Calculated properties

r²SCAN shifted to the HSE06 gap gives BaBAsO<sub>5</sub> [P3<sub>1</sub>21] a refractive index at 589 nm (E ⊥ c) of 1.71 and a refractive index at 589 nm for light polarized along c of 1.73. r²SCAN shifted to the HSE06 gap gives AuCrS2 [R-3m] a refractive index at 589 nm (E ⊥ c) of 3.18 and a refractive index at 589 nm for light polarized along c of 3.39. r²SCAN+rVV10 shifted to the HSE06 gap gives TaTe<sub>2</sub>Cl<sub>6</sub> [P-1] a principal refractive index at 589 nm (axis inclined 37° to c) of 1.03, an index of refraction at 589 nm along a principal axis tilted 23° from a of 2.14 and a refractive index n<sub>b</sub> at 589 nm of 2.58. r²SCAN+U shifted to the HSE06 gap predicts that RbSrUO<sub>4</sub> [I4mm] has a refractive index at 589 nm (E ⊥ c) of 1.88 and a refractive index at 589 nm for light polarized along c of 1.97. r²SCAN+U+rVV10 shifted to the HSE06 gap predicts that CoHfF<sub>6</sub> [C2/m] has a refractive index n<sub>b</sub> at 589 nm of 1.51, a principal refractive index at 589 nm (axis inclined 37° to c) of 1.55 and an index of refraction at 589 nm along a principal axis tilted 50° from a of 1.58. r²SCAN+rVV10 shifted to the HSE06 gap predicts that C<sub>10</sub>H<sub>24</sub>N<sub>2</sub>NiO<sub>6</sub> [C2] has an index of refraction at 589 nm along a principal axis tilted 24° from a of 1.50, a refractive index n<sub>b</sub> at 589 nm of 1.54 and a principal refractive index at 589 nm (axis inclined 45° to c) of 1.56. r²SCAN+U shifted to the HSE06 gap predicts that Na<sub>2</sub>MnFeF<sub>7</sub> [Imma] has a refractive index along the a axis at 589 nm of 1.69, a refractive index n<sub>b</sub> at 589 nm of 1.73 and a refractive index at 589 nm for light polarized along c of 1.60. r²SCAN shifted to the HSE06 gap + spin-orbit coupling predicts that Ge<sub>2</sub>PoO<sub>6</sub> [P-31m] has a refractive index at 589 nm (E ⊥ c) of 2.44 and a refractive index at 589 nm for light polarized along c of 2.50. r²SCAN+rVV10 shifted to the HSE06 gap predicts that K2 Mg1 Si1 Te4 [I-42m, #121] has a refractive index at 589 nm (E ⊥ c) of 2.56 and a refractive index at 589 nm for light polarized along c of 2.79. r²SCAN+U shifted to the HSE06 gap predicts that FrFePO<sub>4</sub>·6H<sub>2</sub>O [Imm2] has a refractive index along the a axis at 589 nm of 1.56, a refractive index n<sub>b</sub> at 589 nm of 1.57 and a refractive index at 589 nm for light polarized along c of 1.57. r²SCAN+rVV10 shifted to the HSE06 gap gives C<sub>17</sub>H<sub>17</sub>ClN<sub>2</sub>O [P-1] a refractive index for 589 nm light polarised at an angle of 29° to the b-axis of 1.64, an index of refraction at 589 nm along a principal axis tilted 33° from a of 1.82 and a principal refractive index at 589 nm (axis inclined 22° to c) of 2.00. r²SCAN+rVV10 shifted to the HSE06 gap gives C<sub>6</sub>H<sub>10</sub>CuN<sub>2</sub>O<sub>6</sub>S [P-1] a refractive index for 589 nm light polarised at an angle of 34° to the b-axis of 1.55, an index of refraction at 589 nm along a principal axis tilted 33° from a of 1.67 and a principal refractive index at 589 nm (axis inclined 28° to c) of 1.76. r²SCAN shifted to the HSE06 gap predicts that CdTiTeO6 [P-31c] has a refractive index at 589 nm (E ⊥ c) of 2.14 and a refractive index at 589 nm for light polarized along c of 2.00. r²SCAN+rVV10 shifted to the HSE06 gap predicts that CsSrPuBr6 [P-31c] has a refractive index at 589 nm (E ⊥ c) of 1.65 and a refractive index at 589 nm for light polarized along c of 1.64. r²SCAN shifted to the HSE06 gap predicts that Cs4Pu3Si4O17 [C2/m] has a principal refractive index at 589 nm (axis inclined 4° to c) of 1.17, a refractive index for 589 nm light polarised at an angle of 8° to the b-axis of 1.80 and a refractive index at 589 nm nearly normal to the bc plane of 1.87. r²SCAN shifted to the HSE06 gap + spin-orbit coupling gives Tl<sub>2</sub>Pb<sub>2</sub>Se<sub>3</sub> [C2/m] an index of refraction at 589 nm along a principal axis tilted 23° from a of 4.62, a refractive index n<sub>b</sub> at 589 nm of 4.63 and a principal refractive index at 589 nm (axis inclined 19° to c) of 4.91. r²SCAN+rVV10 shifted to the HSE06 gap gives C26H22CuN8O12 [P-1] a principal refractive index at 589 nm (axis inclined 54° to c) of 1.58, a refractive index for 589 nm light polarised at an angle of 5° to the b-axis of 1.74 and a principal refractive index at 589 nm (axis inclined 42° to c) of 1.82. r²SCAN+U+rVV10 shifted to the HSE06 gap predicts that Rb3MoO4 [Pmn21] has a refractive index along the a axis at 589 nm of 1.89, a refractive index n<sub>b</sub> at 589 nm of 1.89 and a refractive index at 589 nm for light polarized along c of 1.88. r²SCAN+rVV10 shifted to the HSE06 gap predicts that AuAlSe<sub>2</sub> [P4<sub>2</sub>/m] has a refractive index at 589 nm (E ⊥ c) of 2.48 and a refractive index at 589 nm for light polarized along c of 2.46. r²SCAN shifted to the HSE06 gap + spin-orbit coupling predicts that LiTlSrBr4 [P21/m] has a refractive index n<sub>b</sub> at 589 nm of 1.94, a refractive index at 589 nm nearly normal to the bc plane of 1.95 and a principal refractive index at 589 nm (axis inclined 6° to c) of 2.01. r²SCAN shifted to the HSE06 gap gives Sr3B6O11F2 [P21] a principal refractive index at 589 nm (axis inclined 24° to c) of 1.59, an index of refraction at 589 nm along a principal axis tilted 35° from a of 1.63 and a refractive index n<sub>b</sub> at 589 nm of 1.63. r²SCAN+U shifted to the HSE06 gap predicts that K<sub>2</sub>CeAlSi<sub>4</sub>O<sub>12</sub> [C2/c] has an index of refraction at 589 nm along a principal axis tilted 10° from a of 1.55, a principal refractive index at 589 nm (axis inclined 44° to c) of 1.55 and a refractive index n<sub>b</sub> at 589 nm of 1.56. r²SCAN+rVV10 shifted to the HSE06 gap predicts that CsTcHCl<sub>6</sub> [Cm] has a principal refractive index at 589 nm (axis inclined 38° to c) of 1.83, a refractive index n<sub>b</sub> at 589 nm of 1.93 and an index of refraction at 589 nm along a principal axis tilted 48° from a of 2.00. r²SCAN+rVV10 shifted to the HSE06 gap gives TlPbPmBr<sub>6</sub> [P-31c] a refractive index at 589 nm (E ⊥ c) of 2.10 and a refractive index at 589 nm for light polarized along c of 2.04. r²SCAN+rVV10 shifted to the HSE06 gap predicts that C<sub>8</sub>H<sub>6</sub>ClNO<sub>4</sub> [P-1] has a refractive index for 589 nm light polarised at an angle of 30° to the b-axis of 1.57, an index of refraction at 589 nm along a principal axis tilted 43° from a of 1.91 and an index of refraction at 589 nm along a principal axis tilted 47° from a of 2.04. r²SCAN+U shifted to the HSE06 gap gives K<sub>3</sub>CeSb<sub>2</sub>O<sub>6</sub> [P-3m1] a refractive index at 589 nm (E ⊥ c) of 1.87 and a refractive index at 589 nm for light polarized along c of 1.79. r²SCAN shifted to the HSE06 gap gives Li<sub>3</sub>SmTb<sub>2</sub>S<sub>6</sub> [C2/m] a n(589 nm, E ⊥ ab) of 2.38, a refractive index n<sub>b</sub> at 589 nm of 2.50 and a refractive index along the a axis at 589 nm of 2.50. r²SCAN shifted to the HSE06 gap gives Sb<sub>4</sub>O<sub>4</sub>(SO<sub>4</sub>)(OH)<sub>2</sub> [Pca2<sub>1</sub>] a refractive index along the a axis at 589 nm of 1.98, a refractive index n<sub>b</sub> at 589 nm of 2.02 and a refractive index at 589 nm for light polarized along c of 1.93. r²SCAN shifted to the HSE06 gap predicts that ZnPt(CN)<sub>4</sub> (zinc platinocyanide) [P4<sub>2</sub>/mcm] has a refractive index at 589 nm (E ⊥ c) of 1.68 and a refractive index at 589 nm for light polarized along c of 1.82. r²SCAN+rVV10 shifted to the HSE06 gap gives C10H12S3 [C2/m] a principal refractive index at 589 nm (axis inclined 53° to c) of 1.68, an index of refraction at 589 nm along a principal axis tilted 18° from a of 2.10 and a refractive index n<sub>b</sub> at 589 nm of 3.12. Measurements on MgTa2O6 (P42/mnm) find a refractive index of 2.07 (in the basal plane, direct focusing in a polarizing microscope) and a refractive index of 2.18 (along c, direct focusing in a polarizing microscope). r²SCAN shifted to the HSE06 gap predicts that MgTa2O6 [P42/mnm] has a refractive index at 589 nm (E ⊥ c) of 2.12 and a refractive index at 589 nm for light polarized along c of 2.21. r²SCAN shifted to the HSE06 gap predicts that Cd3NpO6 [R-3] has a refractive index at 589 nm (E ⊥ c) of 2.16 and a refractive index at 589 nm for light polarized along c of 2.14.